Simulation summary

* tetragonal AgCd2Pd5 (I4/mmm): r²SCAN average DOS within approximately ±0.4 eV of the Fermi level 0.579 states/eV per atom
* tetragonal ordered Mg0.5Hg0.5Se (I-42d), [001] axis strained uniaxially by -1%: LDA computed smallest direct gap 0.601 eV
* alpha-lanthanum(III) sulfide: r2SCAN+rVV10 computed band gap 1.28 eV [measured: La2S3 (phase not stated): band gap 2.77 eV]
* fcc Al (111)/cubic LiZn (111): r2SCAN+rVV10 work per unit area to separate the interface into two free surfaces 1.27 J/m2, minimum interfacial distance 2.56 Å, V_CPD 1.15 eV
* Ba2(BO3)Br (P-3m1): r2SCAN+U ΔSCF, scaled to measurement estimated lowest 4f→5d absorption energy of Ce³⁺ 3.65 eV
* CsCl-type TmTl (110)/trigonal HfS2 (0001): r2SCAN+rVV10 minimum interfacial distance 2.60 Å, interfacial dipole -1.33 eV
* monoclinic CuTe2Y (P2/m): r2SCAN with spin–orbit coupling r2SCAN gap with SOC 0.13 eV [measured: CuTe2Y (low-temperature trigonal, P-3m1): band gap 0.6 eV (ceramic)]
* tetragonal In3MgSc12 (P4/mmm): r²SCAN net magnetization 0.46 μB/atom
* SrCo2Ga2 (Fddd): r²SCAN D(EF) 0.24 per eV per atom
* orthorhombic Mg2O5W (Cmcm): r²SCAN B/G ratio 2.12, longitudinal wave speed cL 6.32 km/s, speed of sound (transverse waves) 3.40 km/s, average speed of sound 3.80 km/s, Debye temperature (ΘD) 494 K, minimal lattice thermal conductivity (k_min) 1.4 W/m·K
* L21 GaNi2Sc: r²SCAN ħω_p 5.4 eV, vF,rms 0.51 ×10⁶ m/s, spin-summed Fermi-level DOS 0.58 per eV per atom, electron–phonon coupling constant λ 0.45, transport e-ph coupling strength (λtr) 0.51, phonon energy at which the cumulative transport electron-phonon coupling reaches half its total 12 meV
* tetragonal O2PoY2 (I4/mmm): r²SCAN energy offset between the first and second valence bands 1.75 eV
* rhombohedral tin(IV) sulfide (R-3m), electrons: r2SCAN with spin–orbit coupling maximum power factor per unit relaxation time (PF/τ) at 300 K 18 ×10¹⁰ W/(m K² s), maximum power factor per unit relaxation time (PF/τ) at 600 K 43 ×10¹⁰ W/(m K² s), maximum power factor per unit relaxation time (PF/τ) at 900 K 70 ×10¹⁰ W/(m K² s)
* melt-quenched amorphous Si-O-N (N/(N+O) = 0.15): r2SCAN+rVV10 (remark: a learned potential made the glass) mean Born effective charge of nitrogen -1.96 e, mean Born effective charge of oxygen -1.66 e, mean Born effective charge of silicon 3.18 e
* monoclinic Ca4IrSb (C2/c): r²SCAN total ms (with SOC) 0.22 μB per formula unit
* Ti8Ga4N (P4/mmm), partner: MgO(001): r2SCAN+rVV10 work of adhesion to the MgO(001) surface from r2SCAN with the rVV10 van der Waals correction 2.44 J/m2